According to DFT (r2SCAN), Fe₃Si₂Te₆ (space group P-31c) has a heat of formation of 0.0 eV/atom.
At the DFT (r2SCAN) level, C15 LaPt₂ shows an average DOS within approximately ±0.2 eV of the Fermi level of 0.353 states/eV per atom.
At the DFT-PBE level, TaTi₂B₆ (space group R-3m) shows an average DOS within approximately ±0.4 eV of the Fermi level of 0.221 states/eV per atom, an isotropic shear modulus μ (Hill approximation) of 246.6 GPa, a Young's modulus E in the Hill approximation of 568.6 GPa, a maximum zone-centre vibrational frequency of the computational cell of 873.1 cm-1, a Poisson's ratio (Hill) of 0.153 and a longitudinal acoustic velocity (polycrystalline average) of 9.164 km s⁻¹.
According to PBEsol, from the optical spectrum, MgHgCd (space group I4mm) (wavelength: 300, thickness: 10) has a Drude plasma frequency of 6.87 eV.
At the hybrid DFT (HSE06) level, SrAgSeF (space group P4/nmm) shows a K_HSE06 of 55 GPa, a G_HSE06 of 28 GPa and a HSE06 Young's modulus of 71 GPa.
According to PBEsol, harmonic, Zr₆RuBi₂ (space group P-62m) (element: Ru) has a softest optical mode frequency at q = 0 in GGA-PBEsol (negative if unstable) of 75 cm-1, a highest zone-centre vibrational frequency in PBEsol neglecting LO–TO splitting of 214 cm-1, a PBEsol frequency of the softest cell-doubling mode (negative values denote imaginary modes) of 34 cm-1, a GGA-PBEsol frequency of the leading phonon instability (negative, 0 if absent) of 0 cm-1, a highest phonon frequency calculated with PBEsol of 223 cm-1 and a PBEsol mean phonon frequency ⟨ω⟩ of 130 cm-1.
According to r2SCAN, for the best-conducting or the mean polarisation, HfGeS (space group P4/nmm) (wavelength: 633, thickness: 10) has an energy of the first plasmon for the polarisation of highest conductivity or averaged over polarisations of 20.46 eV.
According to DFT-PBEsol, TiNbCN (space group P4/mmm) has a θD from elastic constants of 846.1 K.
At the DFT (r2SCAN) level, ReAl₂ (space group P6₃/mmc) shows a bulk resistivity × MFP, c direction of 40.21 10⁻¹⁶ Ω m².
At the DFT (r2SCAN) level, Ga₅O₆ (space group P2/m) shows a total magnetic moment per atom of 0.0 μB per atom.
At the DFT-PBEsol level, tetragonal BaNi₂P₄ (wavelength: 633, thickness: 10) shows a smallest eigenvalue of the plasma frequency tensor of 3.46 eV, a R(633 nm) of 45 %, a LSPR quality factor −ε′/ε″ (λ = 633 nm) of 0.00, a L* value of 71, a redness (a*) of 2 and a b* of 4.
At the DFT (r2SCAN) level, UCoB2 (space group Pnma) shows a ρ_calc of 11.79 g/cm^3, a formation energy with respect to competing phases of 158 meV atom⁻¹, a cohesive energy Ec of 5.96 eV/atom and a N(EF) of 0.80 per eV per atom.
At the DFT-PBE level, the (11-20) face of ordered In₀.₅Al₀.₅N (space group P3m1) (9.9 Å slab) (remark: doubtful: it includes the strain energy of another functional's geometry) shows a surface formation energy of 1.4 J/m^2.
According to r2SCAN+U, CaMnTc₂O₆ (space group Pc) has a ρ_calc of 5.65 g/cm^3 and a formation energy with respect to competing phases of 32 meV atom⁻¹.
Experiment gives K2Ge(IO3)6 (R-3) a volume of 15.11 Å³/atom (diffraction). At the DFT (r2SCAN) level, K2Ge(IO3)6 (space group P3) shows a mean atomic volume of 17 Å^3/atom.
According to DFT (r2SCAN), TaCoB (space group Pnma) (non-spin-polarized) has a ρ_calc of 12.91 g/cm^3, a cohesive energy Ec of 6.86 eV/atom and a N(EF) of 0.71 per eV per atom.
At the DFT (r2SCAN) level, Ba₂InGaO₅ (space group Imma) shows a calculated lowest direct bandgap of 2.11 eV.
As measured, unstrained Ir (Fm-3m) has an electron–phonon coupling constant of 0.34 (by McMillan's formula, inverted McMillan formula from Tc and the Debye temperature). At the DFT-PBEsol level, face-centered cubic iridium (+1.8% [001]/[110] shear strain) shows an EPC constant λ of 0.401 and a mean free path of electrons at 300 K of 9.032 nm.
At the r2SCAN+rVV10 level, CaHPO₄·2H₂O (space group Cc) shows a total magnetic moment per atom of 0.0 μB per atom.
At the PBEsol+DMFT at 300 K with a fixed double counting, paramagnetic level, Zr3Fe4Ge4 (space group Immm) (double counting: fixed, kelvin: 300) shows a gap in the paramagnetic DMFT spectral function of 0.0 eV, a DMFT quasiparticle mass enhancement m*/mb of 2.4, a Sommerfeld parameter γ per f.u. in dynamical mean-field theory (DMFT) of 91.9 mJ/(mol K²), a maximum persistent local moment μ_loc (one Cartesian component, paramagnetic DMFT) of 0.7 Bohr magnetons and a largest single-axis instantaneous local moment from dynamical mean-field theory of 1.99 Bohr magnetons.
According to DFT-PBEsol, Ta₂WIr (space group P4/mmm) (remark: without LO-TO splitting) has a top zone-centre optical mode of 188 cm-1.
Measurements on BaHCl (P4/nmm) find a density of 4.15 g/cm³ (PbFCl type). At the r2SCAN+D3 level, matlockite-type barium hydride chloride shows a ρ_calc of 4.19 g/cm^3 and a formation energy with respect to competing phases of -45 meV atom⁻¹.
According to DFT-PBEsol, lanthanum yttrium oxide (space group P-3m1) (-1.5% (0001) biaxial strain) has a calculated min. direct gap of 3.924 eV.
At the DFT (r2SCAN) level, B2 TiRu shows a ρ_calc of 8.58 g/cm^3, a cohesive energy Ec of 6.33 eV/atom and a N(EF) of 0.23 per eV per atom.
According to HSE06@PBE, a two-dimensional (2D) nanosheet of Janus SnSSe (layer count 3) has a calculated min. direct gap of 1.685 eV.
According to DFT (r2SCAN), NaLaTiO₄ (space group Ama2) has a ρ_calc of 4.54 g/cm^3, a formation energy with respect to competing phases of 63 meV atom⁻¹ and a cohesive energy Ec of 6.19 eV/atom.
At the DFT (r2SCAN) level, La3RhAu4Zn (space group Amm2) (no spin) shows a ρ_calc of 10.63 g/cm^3, a cohesive energy Ec of 4.41 eV/atom and a N(EF) of 0.62 per eV per atom.
At the DFT-PBEsol level, a sheet of NbMoTe4 (+4% biaxial strain in its plane) shows a calculated band-gap energy of 0.0 eV.
In the lab, CoAl (Pm-3m) shows a band gap of 0 eV (metallic, no gap). At the DFT (LDA) level, B2 cobalt aluminide (space group Pm-3m) shows a calculated band-gap energy of 0.0 eV.
At the DFT (r2SCAN) level, CaBiF₇ (space group Pmmn) shows a total magnetic moment per atom of 0.0 μB per atom.
According to r2SCAN+U, LiNbVF₆ (space group P4₂nm) has a maximum atomic magnetic moment μ_max of 2.24 Bohr magnetons, a magnetization of 0.00 T and an energy of the lowest non-ferromagnetic order relative to the ferromagnetic state of -14 meV per magnetic atom.
At the rev-vdW-DF2 level, LuCu2Si2 (space group I4/mmm) (on the lattice of CaCu2Si2) shows an average DOS within approximately ±0.2 eV of the Fermi level of 0.245 states/eV per atom.